DFT results

1. Pt₂GaGe (space group P2₁/m): DFT-r2SCAN (remark: metallic, and in good metals electrons carry most of the heat) B/G 2.49, compressional wave velocity 4.12 km/s, transverse sound velocity 2.11 km/s, Debye sound velocity vD 2.36 km/s, θD 278 K, theoretical minimum κL 0.73 W/mK
2. MnPd₁₂Pt₃ (space group P4/mmm): DFT-r2SCAN ⟨q_Bader⟩(Mn) 0.97 e, ⟨q_Bader⟩(Pd) -0.02 e, ⟨q_Bader⟩(Pt) -0.23 e
3. K2PdC2 (space group P-3m1): evGW@r2SCAN calculated energy gap 2.66 eV; vs experimental value: optical gap = 2.55 eV (at the absorption edge's inflection point, at an unstated temperature, by diffuse reflectance, on a powder)
4. Tl₂RhCl₆ (space group R3̄): r2SCAN+rVV10 Tl 6s electron count per atom (filled states) 1.9, thallium 6s band centre (filled states only, Fermi level at zero) -3.14 eV, Tl 6p electron count per atom (filled states) 0.8, Rh 4d electron count per atom (filled states) 7.4, rhodium 4d band centre (filled states only, Fermi level at zero) -2.78 eV, Cl 3p electron count per atom (filled states) 5.3
5. C₁₆H₂₄N₂NiO₁₀S₂ (space group P1̄): r2SCAN+rVV10 effective electron mass at 15° to the [11̄0] direction 23 m0, effective electron mass at 19° to the [110] direction 30 m0
6. Mo₂B(101) (CuAl2 structure)–Pd(001) interface: r2SCAN+rVV10 work of separation W_sep 4.82 J/m2, adhesion work (no more than twice the surface energy of the metal) 4.20 J/m2, contact angle (CA) 0 degrees, interfacial distance 1.81 angstrom
7. rocksalt TiN (space group Fm3̄m), +2.4% biaxial strain in the (111) plane: DFT-HSE06 volume per atom 9.6 Å³/atom; vs experimental value: unstrained TiN (Fm-3m): volume = 9.51 Å³/atom (diffraction)
8. PtNi₄ (space group I4/m): DFT-r2SCAN (remark: without LO-TO splitting) highest optical phonon frequency at Γ 255 cm-1